DFT-HSE06 predicts that non-crystalline SiTaYON (18.8 at.% Si, 9.8 at.% Ta, 7.6 at.% Y, 44.7 at.% O and 19.2 at.% N) (remark: a learned potential made the glass) has a calculated gap with tail states of 3.814 eV.
DFT-r2SCAN predicts that Ta4ZrNbW2Co4 (space group Amm2) (+1.5% biaxial strain in the (001) plane) has a lowest optical phonon at the zone centre (negative if imaginary) of 75.39 cm⁻¹.
r2SCAN+rVV10 gives Ba4AuTe3 (space group Pmmm) a states at the Fermi level per eV per atom of its element (Ba 5d) of 0.66, a states at the Fermi level per eV per atom of its element (Au 5d) of 0.022, a states at the Fermi level per eV per atom of its element (Te 5s) of 0.010 and a states at the Fermi level per eV per atom of its element (Te 5p) of 0.047.
HSE12s gives ZrTiNbN3 (space group P3m1) a calculated band gap of 0.00 eV.
DFT (LDA) gives Fe$_3$Ge$_2$ (space group R$\bar{3}$m) (parallel spin alignment) a density of states within about 0.2 eV of the Fermi level of 0.779 states/eV per atom, a spin polarisation near the Fermi level of -53.91 % and a largest spin moment on one atom of 1.559 μB.
DFT-r2SCAN predicts that SrMg$_3$Hf$_4$O$_{12}$ (space group R3) has a shear modulus of 90 GPa and a Young's modulus of 230 GPa.
DFT-PBEsol gives SrAlF$_6$ (space group Fm$\bar{3}$m) a density of states within about 0.2 eV of the Fermi level of 1.635 states/eV per atom.
DFT-PBEsol gives TiMn$_2$Pt$_3$ (space group Cmmm) (remark: not the ground state) a volume of 14.3 Å³ per atom.
DFT-r2SCAN gives Rh2MoGa (space group P4/mmm) an interband ε2 (3 eV) of 23 and an interband ε2 (5 eV) of 9.3.
r2SCAN with HSE06 band edges gives F on S's site in FeSbS (space group P21/c) (remark: further charges may be stable) an emission width at 300 K (electron capture at charge +1) of 0.24 eV.
r2SCAN+rVV10 gives tetragonal ZnSnP$_2$ (110) with a cubic AlP (110) overlayer (remark: not checked against measurements) a valence offset (film less substrate) of -0.83 eV and a conduction offset (film less substrate) of -0.24 eV.
When Be2C (Fm-3m) is measured, the volume is 6.77 Å³/atom (diffraction). AM05 predicts that Be2C (space group Fm-3m) has a volume of 6.7 Å³ per atom.